compound & space group & system & theory & remark & result & expt. \\
\hline
VNpF$_6$ & Fm$\bar{3}$m & - & r2SCAN+U & - & theoretical minimum direct band gap 0.41 eV; theoretical band gap with SOC 0.31 eV & - \\
Mg$_2$Ba$_2$As$_2$O & P6$_3$/mmc & - & HSE & - & theoretical minimum direct band gap 2.11 eV; theoretical band gap with SOC 1.66 eV & - \\
ErAgTe2 & P-421m & - & HSE06+D3 & 4f levels left out & theoretical minimum direct band gap 1.42 eV; theoretical band gap with SOC 1.26 eV & - \\
HgF2 & Fm-3m & - & RPBE & - & theoretical minimum direct band gap 1.07 eV & - \\
ferrous sulfate & Pnma & - & r2SCANh & - & theoretical minimum direct band gap 2.83 eV & - \\
Mo$_2$MnBa$_3$O$_9$ & C2 & - & HSE & - & theoretical minimum direct band gap 0.90 eV & - \\
LiRbO & Pnma & - & HSE & - & theoretical minimum direct band gap 3.90 eV & - \\
K2UI5 & Pnma & - & r2SCAN+U & - & theoretical minimum direct band gap 2.25 eV; theoretical band gap with SOC 2.08 eV & - \\
lithium gallate & Pna2$_1$ & based on the r2SCAN crystal structure & DD-r2SCANH with spin-orbit coupling & - & theoretical minimum direct band gap 6.84 eV & band gap = 5.6 eV (powder, optical band gap) \\
Sr$_2$Br$_3$F$_{13}$ & P$\bar{1}$ & - & PBE0 & - & theoretical minimum direct band gap 6.17 eV; theoretical band gap with SOC 6.13 eV; density ρ 2.99 g/cm³; E$_{compound}$ − E$_{competing}$ phases 21 meV per atom & - \\
double perovskite Ba2MnWO6 & Fm-3m & - & HSE & - & theoretical minimum direct band gap 3.28 eV; theoretical band gap with SOC 3.25 eV & - \\
PbSeS & Ima2 & - & r2SCANh & - & theoretical minimum direct band gap 1.20 eV; density ρ 6.92 g/cm³; E$_{compound}$ − E$_{competing}$ phases 64 meV per atom & - \\